Simulation summary

Calculations on CsRbI2 (R-3m) (temperature: 300) with PET-OMAD, anharmonic (SCPH), at 300 K (on a structure that the potential relaxed and DFT didn't) yield a volume at 300 K from SCPH with a machine-learned potential of 54.13 Å3/atom and a S_vib (300 K, SCPH, MLIP) of 248.4 J/(mol K).

With PET-OMAD, anharmonic (SCPH), at 300 K (on a structure that the potential relaxed and DFT didn't), we obtain for LiAgBr2 (No. 166) (temperature: 300) a volume at 300 K from SCPH with a machine-learned potential of 22.28 Å3/atom and a S_vib (300 K, SCPH, MLIP) of 178.0 J/(mol K).

Calculations on yttrium oxyselenide (Y2O2Se) (No. 164) (temperature: 300) with PET-OMAD, anharmonic (SCPH), at 300 K, on a structure that the potential relaxed and DFT didn't yield a volume at 300 K from SCPH with a machine-learned potential of 17.03 Å3/atom and a S_vib (300 K, SCPH, MLIP) of 124.0 J/(mol K).

With PET-OMAD, anharmonic (SCPH), at 300 K (on a structure that the potential relaxed and DFT didn't), we obtain for cesium iodide (CsI) (No. 225) (temperature: 300) a volume at 300 K from SCPH with a machine-learned potential of 57.84 Å3/atom and a S_vib (300 K, SCPH, MLIP) of 129.0 J/(mol K). As measured, CsI (Pm-3m) has a volume of 47.62 Å³/atom (diffraction) and a standard entropy of 123.1 J/(mol K) (298 K).

With PET-MAD, anharmonic (SCPH), at 300 K, on a structure that the potential relaxed and DFT didn't, we obtain for Ag2CaO4 (I41/a) (temperature: 300) a volume at 300 K from SCPH with a machine-learned potential of 12.83 Å3/atom and a S_vib (300 K, SCPH, MLIP) of 141.4 J/(mol K).